DFT results

compound & symmetry & system & method & remark & result & expt. \\
\hline
F2LiPd & R-3m & - & r2SCAN meta-GGA & - & density 5.93 g/cm³; energy above competing phases -2 meV/atom; cohesive energy 3.98 eV/atom; states at Fermi level 0.12 per eV per atom & - \\
ordered Na0.5Li2.5Sb & P3m1 & - & BLYP+D3(BJ) & - & formation energy -0.74 eV/atom & - \\
Hf3Ir13Pd2Zr2 & P4/mmm & - & r2SCAN meta-GGA & - & density 18.44 g/cm³; energy above competing phases 16 meV/atom; cohesive energy 7.38 eV/atom; states at Fermi level 0.58 per eV per atom & - \\
C3Si2Ti & I-4m2 & +1% (001) biaxial strain & GGA-PBEsol & - & lowest optical phonon at the zone centre (negative if imaginary) 214.0 cm⁻¹; mean lattice thermal conductivity at 300 K 103.4 W/(m K); lattice thermal conductivity across the c axis at 300 K 128.3 W/(m K); mean lattice thermal conductivity at 300 K with a single isotope of each element 114.5 W/(m K) & - \\
CrS & Cmcm & - & r2SCAN+rVV10 & - & volume 17.1 Å³/atom & CrS (P63/mmc): volume 14.81 Å³/atom (diffraction) \\
GePdSi & P4/nmm & - & GGA-PBEsol & - & volume 16.0 Å³/atom & - \\
C15 Rh2Y & - & - & GGA-PBEsol & - & density of states within about 0.2 eV of the Fermi level 0.556 states/eV per atom; Drude plasma energy (mean over directions) 3.598 eV; resistivity times mean free path, ρλ (mean over directions) 16.54 10⁻¹⁶ Ω m² & - \\
GaGeMn & P4/nmm & - & r2SCAN+rVV10 & - & formation energy -0.14 eV/atom & - \\
Ba2BiH & I4/mmm & - & r2SCAN+rVV10 & - & magnetic moment 0.00 μB/atom & - \\
pyrophyllite dehydroxylate (Al2O11Si4) & - & - & r2SCAN+rVV10 & - & volume 12.8 Å³/atom & volume 13.06 Å³/atom (diffraction) \\
ordered Sc0.5Ga0.5N & P3m1 & in the unit cell of ScInN2 & PET-OMAD-S (machine-learned potential) & - & shear modulus (Hill average) 55.61 GPa; Young's modulus (Hill average) 135.5 GPa; elastic constant C11 158.8 GPa; elastic constant C12 40.95 GPa; elastic constant C13 44.81 GPa; elastic constant C33 144.1 GPa & - \\
AuLiSb & F-43m & (111) surface plane & r2SCAN meta-GGA & - & surface energy 0.59 J/m2 & - \\
Ca3La2Zn4Te3 & P-3m1 & - & r2SCAN meta-GGA & - & volume 27.8 Å³/atom & - \\
Br5KTc & C2/m & - & HSE06 hybrid DFT & - & band gap by HSE06 0.15 eV & - \\
CPtV3 & Pm-3m & - & r2SCAN meta-GGA & - & volume 12.4 Å³/atom & - \\
IMnSbSe2 & C2/m & - & r2SCAN+rVV10 & - & density-of-states mass of the electrons 1.38 mₑ; electron mass in the lightest direction 0.19 mₑ; electron mass in the heaviest direction 3.06 mₑ; electrons' distance to the next band at their edge 0.19 eV; density-of-states mass of the holes 4.41 mₑ; hole mass in the lightest direction 0.80 mₑ & - \\
vacancy-ordered double perovskite cesium chloroplatinate & - & - & r2SCAN+rVV10 & - & density 4.30 g/cm³; energy above competing phases -194 meV/atom; cohesive energy 3.32 eV/atom & density 4.197 g/cm³ \\
potassium nitrate & P6_3/mmc & - & r2SCAN meta-GGA & without LO-TO splitting & highest zone-center phonon 1411 cm-1 & - \\
CaAu & Pm-3m & (211) surface & GGA-PBE & - & surface energy 0.67 J/m2 & - \\
gold(III) phosphate & C2/c & - & HSE06 hybrid DFT & - & calculated least direct gap 3.67 eV & - \\
delta-Al3Ni2 & - & - & GGA-PBE & - & density 4.74 g/cm³; energy above competing phases -21 meV/atom; cohesive energy 4.57 eV/atom; states at Fermi level 0.27 per eV per atom & density 4.76 g/cm³ (hexagonal) \\
Ca4MgO5 & R-3m & - & r2SCAN+U & - & magnetic moment 0.00 μB/atom & - \\
CoGe2Ni & P4/mmm & - & GGA-PBEsol & - & density 8.945 g/cm³; mean distance to the nearest neighbour 2.506 Å; lattice constant a 2.891 Å; lattice constant c 5.839 Å; mean distance from the Ge site to its 14 nearest neighbours 2.678 Å & - \\
BiBrCdS2 & C2/m & - & MACE-MPA-0+D3(BJ) (machine-learned potential) & - & volume 24.7 Å³/atom & volume 24.94 Å³/atom (293 K, diffraction) \\